DFT results

According to DFT (LDA), a sheet of Mg2H2O3 (space group P-3m1) (1 layer) has a surface IP of 3.93 eV.

According to DFT-PBEsol, the (001) rutile tin dioxide surface (6.4 Å thin film) has a surface IP of 6.94 eV. In experiments on SnO2 (rutile, P42/mnm), the surface ionisation energy is 8.5 eV.

According to DFT-PBE, a 2D sheet of 3R-tungsten disulfide (1-layer) has a surface IP of 5.68 eV. Experimentally, WS2 (R3m) has a surface ionisation energy of 5.74 eV (film, 1 layer).

According to DFT (r2SCAN), the (100) surface of ZrNF (space group P21/c) has a surface IP of 5.64 eV.

According to r²SCAN+rVV10, a 2D sheet of BiSnSbTe4 (space group R3m) (2-layer) (remark: doubtful) has a surface IP of 4.96 eV.

According to DFT-PBEsol, a neutral vacancy on the Zr sublattice in a sheet of zirconium disulfide (ZrS2) (36-atom supercell) (remark: doubtful) has an IP of 6.40 eV.

At the HSE06@PBE level, the (11-20) surface of TlYS2 (space group R-3m) (4.0 Å film) shows a surface IP of 6.03 eV.

According to r²SCAN+rVV10, the (0001) surface of Cs2PbB6O12 (space group R-3) has a surface IP of 5.74 eV.

At the PBE+rVV10L level, a 2D sheet of ordered AlSe0.5S0.5 (space group R3m) (1-layer) shows a surface IP of 6.03 eV.

According to WC, the (010) ordered Sn0.5Ge0.5S surface (space group Cm) (3.9 Å thin film) has a surface IP of 4.74 eV.

At the revPBE+D3(BJ) level, a 2D sheet of portlandite (CaH2O2) (2-layer) shows a surface IP of 4.74 eV.

At the HSE06@PBE level, the (010) surface of GaAl3S6 (space group Cm) (3.6 Å film) shows a surface IP of 6.30 eV.

According to hybrid DFT (HSE06), the (010) ordered Si1.5Ge0.5C surface (space group Cc) (15.2 Å thin film) has a surface IP of 5.21 eV.

According to hybrid DFT (HSE06), the (11-20) ordered Mg0.5Zn0.5O surface (space group P3m1) (8.2 Å thin film) has a surface IP of 6.89 eV.

According to DFT (LDA), a 2D sheet of PtSSe (bilayer, parallel stacking, Se over Pt) (remark: doubtful) has an IP of 6.02 eV.

According to HSE06@PBE, the (10-10) Al5GaN6 surface (space group P31m) (4.7 Å thin film) has a surface IP of 6.27 eV.

At the hybrid DFT (HSE06) level, Te substituting for Cl in a sheet of lead chloride (PbCl2) (dopant: Te, 7.14%) (remark: doubtful) shows an IP of 7.14 eV.

At the hybrid DFT (HSE06) level, a 2D sheet of hafnium disulfide (HfS2) shows an IP of 6.99 eV.